Q: What does r2SCAN+rVV10 give for the hexagonal Sr3CoC3N3(0001) surface [P63/m] (5.3 Å film)?
A: The valence band maximum below the vacuum level is 2.31 eV.

Task: estimate the r2SCAN+rVV10 result for CsNaPbS2 [C2/m].
Answer: convex hull distance ΔE_hull 46 meV atom⁻¹, crystal binding energy relative to isolated atoms 3.25 eV atom⁻¹, density ρ 4.25 g/cm³ and formation energy with SOC -0.979 eV atom⁻¹

Q: What does r²SCAN give for the trigonal YGaN2(11-20) surface [P3m1] (5.3 Å film)?
A: The E_vac − E_CBM is 2.46 eV.

Q: What does r²SCAN give for Zr3Ni4Ge4 [Immm]?
A: The imaginary dielectric function ε_2 (interband only) at 0.5 eV is 49, the imaginary dielectric function ε_2 (interband only) at 0.75 eV is 33, the imaginary dielectric function ε_2 (interband only) at 1 eV is 30, the imaginary dielectric function ε_2 (interband only) at 1.25 eV is 30, the imaginary dielectric function ε_2 (interband only) at 1.5 eV is 25 and the imaginary dielectric function ε_2 (interband only) at 2 eV is 20.

Q: What does r²SCAN give for a neutral Cu vacancy in CuTe2 [Pa-3] (Cu-rich)?
A: The defect formation enthalpy ΔH_f is 0.57 eV.

Q: What does r²SCAN give for C54 TiGe2 [Fddd]?
A: The smallest principal value of the phonon-limited resistivity tensor at room temperature is 13.12 μΩ cm.

Task: estimate the r2SCAN with HSE06's shift result for S0.4Ge0.3Se0.3 glass (remark: a learned potential made the glass).
Answer: RI at 1550 nm 2.199

Q: What does r²SCAN give for rhombohedral ThRhH6 [R-3m]?
A: The ⟨q_Bader⟩(Th) is 2.32 e, the ⟨q_Bader⟩(Rh) is -0.07 e and the ⟨q_Bader⟩(H) is -0.38 e.

Task: estimate the r²SCAN result for orthorhombic MnCu3Zn4 [Pmma].
Answer: EFG V_zz (Mn) -1.97 ×10²¹ V/m², η of the EFG at Mn 0.75, absolute value of the nuclear quadrupole coupling constant of manganese 15.7 MHz and highest nuclear quadrupole resonance frequency of manganese 4.34 MHz

Experiment gives In2S3 (R-3c) a volume of 21.83 Å³/atom (diffraction).
Task: estimate the HSE06+D3(BJ) result for In2S3 [Cm].
Answer: average volume per atom 21.8 Å^3/atom

Task: estimate the MACE-MPA-0 (machine-learned potential) result for Li2GaScO4 [I-4].
Answer: bulk modulus B 84 GPa

Task: estimate the r²SCAN result for cubic YMgCuAg [F-43m] (remark: metallic, and in good metals electrons carry most of the heat).
Answer: Pugh ratio (K/G) 4.03, longitudinal sound velocity 4.03 km/s, transverse sound velocity 1.74 km/s, average sound velocity 1.97 km/s, characteristic Debye temperature Θ 217 K and minimum lattice thermal conductivity κ_min 0.57 W/m-K

Task: estimate the HSE result for rhombohedral BiSbTe3 [R3m].
Answer: theoretical E_gap 0.69 eV

Task: estimate the r²SCAN result for orthorhombic Sr2PtCuIn4 [Amm2].
Answer: ω_p 4.28 eV, rms band velocity at the Fermi level 6.59 ×10⁵ m/s, interconnect figure of merit ρλ 19.0 ×10⁻¹⁶ Ω m², minimum plasma energy ħω_p 3.67 eV, largest intraband plasma frequency 4.59 eV and ρ × λ (best axis) 17.0 ×10⁻¹⁶ Ω m²

Q: What does r²SCAN give for cubic Sc3AlN [Pm-3m]?
A: The imaginary dielectric function ε_2 (interband only) at 0.5 eV is 0.00, the imaginary dielectric function ε_2 (interband only) at 0.75 eV is 0.00, the imaginary dielectric function ε_2 (interband only) at 1 eV is 0.57, the imaginary dielectric function ε_2 (interband only) at 1.25 eV is 9.5, the imaginary dielectric function ε_2 (interband only) at 1.5 eV is 16 and the imaginary dielectric function ε_2 (interband only) at 2 eV is 24.

Task: estimate the B1WC result for tetragonal CaAgBiO4 [I-4] (remark: doubtful: it relaxed to a cell whose proportions differ from the given one's by over 8%).
Answer: theoretical E_g (direct) 1.730 eV

Q: What does optB88-vdW give for trigonal B2NP [P3m1] (remark: without LO-TO splitting)?
A: The ω_max(Γ) is 959 1/cm.

Experimentally, unstrained MnAl (CsCl type, Pm-3m) has a = 2.98 Å. Experimentally, unstrained MnAl (τ (L1_0), P4/mmm) has a density of 5.2 g/cm³.
Task: estimate the GGA-PBEsol result for cubic MnAl [Pm-3m] (-0.75% uniaxial strain along [111]).
Answer: lattice constant a 2.911 angstrom, density ρ 5.517 g/cm³, mean NN distance 2.505 angstrom, min. Al–1NN distance 2.505 angstrom, maximum first-shell bond length around aluminum 2.526 angstrom and average transverse strain 0.173 %

Q: What does r²SCAN give for InHfTaO6 [P-31c]?
A: The bulk modulus is 169 GPa.

Task: estimate the MACE-MPA-0 (machine-learned potential) result for orthorhombic Fe9Sn2Si [Immm].
Answer: average volume per atom 12.9 Å^3/atom

Q: What does r2SCAN+rVV10 give for triclinic C21H13CdNO4 [P-1]?
A: The convex hull distance ΔE_hull is 168 meV atom⁻¹, the crystal binding energy relative to isolated atoms is 5.46 eV atom⁻¹ and the density ρ is 1.86 g/cm³.

Q: What does r²SCAN give for Rh3Ir2 [P21/m]?
A: The ⟨q_Bader⟩(Rh) is 0.06 e and the ⟨q_Bader⟩(Ir) is -0.09 e.

Q: What does r²SCAN give for monoclinic AgGeTaO5 [C2/c] (remark: has imaginary modes)?
A: The most negative phonon frequency is -16 1/cm and the maximum phonon frequency is 948 1/cm.

Task: estimate the r2SCAN+U result for monoclinic TlIn2WF8 [C2/m].
Answer: maximum sphere-projected spin moment 0.92 μB